rhombohedral ScNi₄Al₃ [R3̄m, #166] by r2SCAN => volume 13 A^3/atom
orthorhombic YWO₄ [Cmmm, #65] by r2SCAN+U => volume 13 A^3/atom
Co2(CN2)N [P-4m2] by r2SCAN => volume 11 A^3/atom
orthorhombic Sr(H₂S)(SH)₂ [Pmc2₁, #26] by r2SCAN+rVV10 => volume 17 A^3/atom
monoclinic Sr₆Si₂NH [P2₁/c, #14] by r2SCAN+rVV10 => volume 27 A^3/atom
orthorhombic La₄Zn₅Ge₆ [Cmc2₁, #36] by r2SCAN => volume 22 A^3/atom
Nd2BiO2 [I4/mmm] by r2SCAN => volume 22 A^3/atom
tetragonal Nb₂Co [I4/mcm, #140] by BEEF-vdW => volume 16 A^3/atom
orthorhombic Ba₃Ga₃Si [Imm2, #44] by r2SCAN => volume 32 A^3/atom
cubic NaCu₃Os₄O₁₂ [Im3̄, #204] by r2SCAN+U => volume 10 A^3/atom
tetragonal SrPt₄B₄ [I4/m, #87] by r2SCAN => volume 14 A^3/atom
rhombohedral Hf₃Al₂B₄ [R32, #155], under uniaxial strain of -1.6% in the [11̄00] direction by PBEsol => volume 12 A^3/atom
TiO2 [P321] by HSE06 => volume 10 A^3/atom [experimental value: TiO2 (P42/mnm): volume 10.41 Å³/atom (diffraction)]
YSc2SnN [P4/mmm] by r2SCAN => volume 19 A^3/atom
tetragonal RhZn₈ [I4/mmm, #139] by r2SCAN => volume 14 A^3/atom
Sr2NbO4 [I4/mmm], at 10 GPa by PBEsol => volume 13 A^3/atom
monoclinic Li₂MgHfSe₄ [P2/m, #10] by PET-OMAD-S+D3(BJ) (machine-learned potential) => volume 19 A^3/atom
rhombohedral Zn₁₁Fe₆Ti₆O₃₂ [R3, #146] by r2SCAN+U => volume 11 A^3/atom
Tl2Po3 [C2/c] by r2SCAN+rVV10 => volume 36 A^3/atom
Ca3Cu2 [Immm] by r2SCAN => volume 27 A^3/atom
orthorhombic RbH₂PO₂ [Pnma, #62] by r2SCAN => volume 16 A^3/atom [experimental value: volume 16.05 Å³/atom (298 K, diffraction)]
γ-CsPbI₃ [Pnma, #62], +0.5% isotropic strain within the (001) plane by HSE06 => volume 48 A^3/atom [experimental value: unstrained CsPbI3 (Pnma): volume 44.39 Å³/atom (293 K, diffraction)]
tetragonal Nb₃Se₂ [I4/mmm, #139], +1% isotropic strain within the (001) plane by r2SCAN+D3(BJ) => volume 19 A^3/atom
cubic Rh₂ZnGa [Fm3̄m, #225] by r2SCAN => volume 13 A^3/atom
monoclinic CsRb₃Cu₂Sn₂ [Pm, #6] by PET-OMat-S (machine-learned potential) => volume 41 A^3/atom
monoclinic MnSb₂Se₄ [C2/m, #12] by r2SCAN+rVV10 => volume 26 A^3/atom
orthorhombic BaCaHf₂O₆ [Amm2, #38] by PBEsol => volume 14 A^3/atom
hexagonal Al₅C₃N [P6₃/mmc, #194] by r2SCAN+rVV10 => volume 11 A^3/atom [experimental value: Al5C3N (P63mc): volume 11.22 Å³/atom (diffraction)]
trigonal NaFeCuAsTe [P3m1, #156] by r2SCAN => volume 22 A^3/atom
orthorhombic Y₂FeSbO₇ [Imma, #74] by r2SCAN+U => volume 12 A^3/atom
half-Heusler NbIrSn, +0.8% isotropic strain within the (001) plane by MACE-MPA-0 (machine-learned potential) => volume 21 A^3/atom
BaMgSeSO8 [R3], at 5 GPa by r2SCAN => volume 12 A^3/atom